First-principles data

## KZn₄P₂As (No. 123)
DFT (r2SCAN) results
theoretical band gap: 0.63 eV

## c-boron arsenide, -1.5% uniaxial strain along [001]
hybrid DFT (HSE06) results
theoretical band gap: 1.52 eV
experiment: unstrained BAs (cubic (zinc blende), F-43m): band gap 1.82 eV (single crystal, 300 K, UV-visible absorption)

## pyrite-type osmium diselenide
RPBE results
theoretical band gap: 0.00 eV

## Cs₃K₂TlBr₆ (No. 12)
hybrid DFT (HSE06) results
theoretical band gap: 4.63 eV

## Li₅Ag (No. 189)
DFT (r2SCAN) results
theoretical band gap: 0.00 eV

## MgSc₆Si₂Se₁₄ (No. 143)
hybrid DFT (HSE06) results
theoretical band gap: 2.15 eV

## ordered Na₂AgI₂.₅Cl₀.₅ (No. 12)
AM05 results
theoretical band gap: 2.25 eV

## ScCuOS (P4/nmm)
hybrid DFT (HSE06) results
theoretical band gap: 2.68 eV